Computed values

According to r2SCAN+rVV10, MnLiCsTe₂ (space group No. 119) has a formation energy of -1.10 eV per atom.
At the rSCAN level, L11 CuPt (remark: doubtful: it includes the strain energy of another functional's geometry) shows a formation energy of -0.18 eV per atom.
According to GAM, In₈CoSc₂ (space group No. 123) has a formation energy of -0.13 eV per atom.
At the r2SCAN+rVV10 level, MoVNbO₈ (space group No. 8) (remark: doubtful: it includes the strain energy of another functional's geometry) shows a formation energy of -2.50 eV per atom.
According to PET-OMat-S (machine-learned potential), NiMnCu₄Ge₂S₈ (space group No. 38) has a formation energy of -0.37 eV per atom.
According to DFT (r2SCAN), Al₃Cu₂Y₂ (space group No. 12) has a formation energy of -0.46 eV per atom.
According to DFT (r2SCAN), In₂MoTi₃ (space group No. 65) has a formation energy of -0.26 eV per atom.
According to hybrid DFT (HSE06), InLi₂Y₂ (space group No. 127) (remark: doubtful: it includes the strain energy of another functional's geometry) has a formation energy of -0.18 eV per atom.
At the r2SCAN+U level, MnSr₃AsF₅ (space group No. 166) shows a formation energy of -3.36 eV per atom.
At the DFT (r2SCAN) level, Cs3CdO2(NO3) (space group P-1) shows a formation energy of -1.11 eV per atom.
According to DFT (LDA), SnInSb (space group No. 8) (remark: doubtful: it includes the strain energy of another functional's geometry) has a formation energy of -0.01 eV per atom.
According to vdW-DF3-opt2, A15 SnNb₃ (space group No. 223) has a formation energy of -0.17 eV per atom. Experiment gives NbSn0.3333 (alloy, Pm-3n) a formation enthalpy of -21.59 kJ/mol, or -0.1678 eV/atom (298 K, Knudsen effusion mass spectrometry at high temperature).